First-principles data

r2SCAN meta-GGA gives Ba7B30 [P4/mmm] a volume of 13.5 Å³/atom. SOGGA11 gives Mg₃BN₃ [P4/mmm, no. 123] (ε_biax = -0.75% in the (100) plane) a volume of 10.5 Å³/atom. When unstrained Mg3BN3 (P63/mmc) is measured, the volume is 12.46 Å³/atom (diffraction).